Values from experiment

Task: give the experimental result for K2TiF6 (trigonal, P-3m1, Z = 1).
Answer: unit cell volume 131.3 Å³

Task: give the experimental result for SrRuO3 (Pnma, 20 atoms per cell, 300 K, neutron powder diffraction).
Answer: unit cell volume 242.3 Å³

Q: What unit cell volume has been measured for C3H4N2SCl (P21/c, 44 atoms per cell, 298 K, diffraction)?
A: 530.3 Å³.

Task: give the experimental result for UGeAu (P63/mmc, 12 atoms per cell, diffraction).
Answer: unit cell volume 253.9 Å³

Q: What unit cell volume has been measured for BaCSNCl (P21/m, Z = 2, diffraction)?
A: 233.2 Å³.

Q: What unit cell volume has been measured for N2O5 (P63/mmc, Z = 2, 213 K)?
A: 166.5 Å³.

Q: What unit cell volume has been measured for MgPr (cubic, Pm-3m, 2 atoms per cell)?
A: 58.55 Å³.

Task: give the experimental result for Lu2CBr2 (R-3m, hexagonal axes, Z = 3).
Answer: unit cell volume 335.2 Å³